Calculated properties

Formula & Space group & Case & Theory & Result & measured \\
\hline
LaCoN3 & Cmmm & - & r2SCAN meta-GGA & energy above hull 63 meV/atom; cohesive energy 5.18 eV/atom; states at Fermi level 0.19 per eV per atom; unenhanced Sommerfeld coefficient 2.25 mJ/(mol K²); density 6.17 g/cm³ & - \\
dinickel boride (Ni2B) & I4/mcm & - & r2SCAN, harmonic, at constant volume & harmonic heat capacity at 298 K by r2SCAN 61.5 J/(mol K) & heat capacity = 63.6 J/(mol K) (298 K) \\
Th4Pd10In21 & C2/m & - & r2SCAN meta-GGA & energy above hull 3 meV/atom; cohesive energy 3.86 eV/atom; states at Fermi level 0.29 per eV per atom; unenhanced Sommerfeld coefficient 24.1 mJ/(mol K²); density 9.72 g/cm³; formation energy with spin-orbit coupling -0.568 eV/atom & - \\
Co2Pt2PdNi & P4mm & +0.75% biaxial strain in the (001) plane & PBEsol+DMFT & electronic heat capacity coefficient γ 113.04 mJ/(mol K²) & - \\
Nb3Ag & Cmmm & - & r2SCAN meta-GGA & energy above hull 66 meV/atom; cohesive energy 5.48 eV/atom; states at Fermi level 0.67 per eV per atom; unenhanced Sommerfeld coefficient 6.32 mJ/(mol K²); density 9.04 g/cm³ & - \\
Cu2Au6Ga & P42/mnm & - & r2SCAN meta-GGA & energy above hull 13 meV/atom; cohesive energy 3.53 eV/atom; states at Fermi level 0.30 per eV per atom; unenhanced Sommerfeld coefficient 6.30 mJ/(mol K²); density 15.95 g/cm³; formation energy with spin-orbit coupling -0.077 eV/atom & - \\
Cs6K7 & P63/mmc & - & r2SCAN meta-GGA & energy above hull 2 meV/atom; cohesive energy 0.78 eV/atom; states at Fermi level 0.91 per eV per atom; unenhanced Sommerfeld coefficient 27.8 mJ/(mol K²); density 1.40 g/cm³ & - \\
La2Rh2Sn3 & C2/m & - & r2SCAN meta-GGA & energy above hull 105 meV/atom; cohesive energy 4.85 eV/atom; states at Fermi level 0.62 per eV per atom; unenhanced Sommerfeld coefficient 10.29 mJ/(mol K²); density 8.48 g/cm³; formation energy with spin-orbit coupling -0.778 eV/atom & - \\
SnFe3Ge2 & P6/mmm & -1.5% uniaxial strain parallel to [11-20] & PBEsol+DMFT & electronic heat capacity coefficient γ 132.66 mJ/(mol K²) & - \\
YMgRh4In2 & P4/mmm & - & r2SCAN meta-GGA & energy above hull 0.0 meV/atom; cohesive energy 4.76 eV/atom; states at Fermi level 0.23 per eV per atom; unenhanced Sommerfeld coefficient 4.24 mJ/(mol K²); density 9.34 g/cm³ & - \\
La8As3Se5 & R-3m & - & r2SCAN+rVV10 & energy above hull 1 meV/atom; cohesive energy 5.69 eV/atom; states at Fermi level 0.36 per eV per atom; unenhanced Sommerfeld coefficient 13.4 mJ/(mol K²); density 6.27 g/cm³ & - \\
La2AgSn & P4/mmm & - & r2SCAN meta-GGA & energy above hull 91 meV/atom; cohesive energy 4.07 eV/atom; states at Fermi level 0.70 per eV per atom; unenhanced Sommerfeld coefficient 6.56 mJ/(mol K²); density 7.06 g/cm³; formation energy with spin-orbit coupling -0.574 eV/atom & - \\
Ti2N2S & P-3m1 & - & DFT (PBEsol) & entropy at 298.15 K 88.30 J/(mol K) & - \\
YCu2Sn2 & P21/m & - & r2SCAN meta-GGA & energy above hull 41 meV/atom; cohesive energy 4.06 eV/atom; states at Fermi level 0.29 per eV per atom; unenhanced Sommerfeld coefficient 3.40 mJ/(mol K²); density 7.45 g/cm³; formation energy with spin-orbit coupling -0.374 eV/atom & - \\
HfMnRuRh & F-43m & - & r2SCAN meta-GGA & energy above hull 49 meV/atom; cohesive energy 5.96 eV/atom; states at Fermi level 0.54 per eV per atom; unenhanced Sommerfeld coefficient 5.08 mJ/(mol K²); density 11.71 g/cm³; formation energy with spin-orbit coupling -0.631 eV/atom & - \\
PdCuAuIn & F-43m & - & r2SCAN meta-GGA & energy above hull 73 meV/atom; cohesive energy 3.70 eV/atom; states at Fermi level 0.31 per eV per atom; unenhanced Sommerfeld coefficient 2.92 mJ/(mol K²); density 12.44 g/cm³; formation energy with spin-orbit coupling -0.247 eV/atom & - \\
PdPtS2 & Pmmm & - & r2SCAN, harmonic & ratio of the lowest phonon gap's upper edge to its lower (1 if there is no gap) by r2SCAN 1.34; zero-point energy by r2SCAN 45.1 meV per atom; vibrational entropy at 298 K by r2SCAN 111.2 J/(mol K) & - \\
Ti5WRu4 & P4/mmm & external pressure of 8 GPa & PBEsol+DMFT & electronic heat capacity coefficient γ 12.81 mJ/(mol K²) & - \\
MgIrPdZn & Pmmm & - & r2SCAN meta-GGA & energy above hull 11 meV/atom; cohesive energy 4.10 eV/atom; states at Fermi level 0.25 per eV per atom; unenhanced Sommerfeld coefficient 2.40 mJ/(mol K²); density 11.32 g/cm³; formation energy with spin-orbit coupling -0.485 eV/atom & - \\
Pd3Sb2 & Ibam & - & PBEsol+DMFT & electronic heat capacity coefficient γ 4.640 mJ/(mol K²) & - \\
TlPaO3 & Pm-3m & - & r2SCAN, harmonic & vibrational entropy at 298 K by r2SCAN 167.0 J/(mol K); highest phonon at Γ without the LO shift by r2SCAN 408 cm⁻¹; most imaginary phonon (negative, or 0 if there is none) by r2SCAN 0 cm⁻¹; frequency of the lowest optical phonon at the zone's centre by r2SCAN (negative if imaginary) 52.2 cm⁻¹; mean phonon frequency by r2SCAN 216 cm⁻¹; zero-point energy by r2SCAN 40.1 meV per atom & - \\
Cu2Co2PtNi & P4/mmm & +0.5% biaxial strain in the (001) plane & PBEsol+DMFT & electronic heat capacity coefficient γ 133.32 mJ/(mol K²) & - \\
W2Si & I4/mcm & - & r2SCAN, harmonic & ratio of the lowest phonon gap's upper edge to its lower (1 if there is no gap) by r2SCAN 1.7; zero-point energy by r2SCAN 42.9 meV per atom; vibrational entropy at 298 K by r2SCAN 85.5 J/(mol K) & - \\
Sr2Y3Te6 & C2/m & - & r2SCAN+rVV10 & energy above hull 13 meV/atom; cohesive energy 4.70 eV/atom; states at Fermi level 0.29 per eV per atom; unenhanced Sommerfeld coefficient 7.6 mJ/(mol K²); density 5.26 g/cm³; formation energy with spin-orbit coupling -1.790 eV/atom & - \\
FePt3 & C2/m & - & r2SCAN meta-GGA & energy above hull 88 meV/atom; cohesive energy 5.64 eV/atom; states at Fermi level 0.82 per eV per atom; unenhanced Sommerfeld coefficient 7.72 mJ/(mol K²); density 18.11 g/cm³; formation energy with spin-orbit coupling -0.194 eV/atom & FePt3 (Pm-3m): formation enthalpy = -82.6 kJ/mol; FePt3 (isoferroplatinum, Pm-3m): density = 18.42 g/cm³ (calculated from X-ray cell) \\
HfZrPd4Al2 & P-6m2 & - & r2SCAN meta-GGA & energy above hull 0.0 meV/atom; cohesive energy 5.30 eV/atom; states at Fermi level 0.63 per eV per atom; unenhanced Sommerfeld coefficient 11.92 mJ/(mol K²); density 9.18 g/cm³; formation energy with spin-orbit coupling -0.848 eV/atom & - \\
BaMn(PO4)F2 & P21/c & - & r2SCAN+U & vibrational entropy (50 K) 17.1 J/(mol K); vibrational entropy (100 K) 54.0 J/(mol K); vibrational entropy (200 K) 127.8 J/(mol K); vibrational entropy (298 K) 188.1 J/(mol K); vibrational entropy (600 K) 317.7 J/(mol K); vibrational entropy (1000 K) 424.8 J/(mol K) & - \\
Co3Zn2Ge2(0001) surface & R-3m & slab thickness = 6.4 Å & PBEsol+DMFT & electronic heat capacity coefficient γ 10.927 mJ/(mol K²) & - \\
LaLuCo2Si2 & Imma & +1.2% uniaxial strain parallel to [100] & PBEsol+DMFT & electronic heat capacity coefficient γ 7.836 mJ/(mol K²) & - \\
Nb3Si2 & P4/mbm & - & PBEsol+DMFT & electronic heat capacity coefficient γ 9.865 mJ/(mol K²) & - \\
orthorhombic strontium hafnate (SrHfO3) & Pnma & - & r2SCAN, harmonic & ratio of the lowest phonon gap's upper edge to its lower (1 if there is no gap) by r2SCAN 1.12; zero-point energy by r2SCAN 55.5 meV per atom; vibrational entropy at 298 K by r2SCAN 119.5 J/(mol K); harmonic heat capacity per volume at 298 K by r2SCAN 2.485 MJ/(m³·K) & standard entropy = 113 J/(mol K) (298 K) \\
Pd21Sn2P6 & Fm-3m & - & r2SCAN meta-GGA & energy above hull 18 meV/atom; cohesive energy 4.41 eV/atom; states at Fermi level 0.21 per eV per atom; unenhanced Sommerfeld coefficient 13.9 mJ/(mol K²); density 10.07 g/cm³; formation energy with spin-orbit coupling -0.507 eV/atom & - \\